- Ti3Te (Pm-3m, cubic): DFT-PBEsol volume 17.0 Å³/atom
- Rb3AgPdO4 (Cmcm): DFT-r2SCAN volume 19.6 Å³/atom
- rock-salt magnesium monosulfide (Fm-3m, cubic): PET-OMAD-S (machine-learned potential) volume 17.4 Å³/atom; vs measured: volume = 17.61 Å³/atom (diffraction)
- MgZn2S2Se (I-4m2, tetragonal): DFT (LDA) volume 20.6 Å³/atom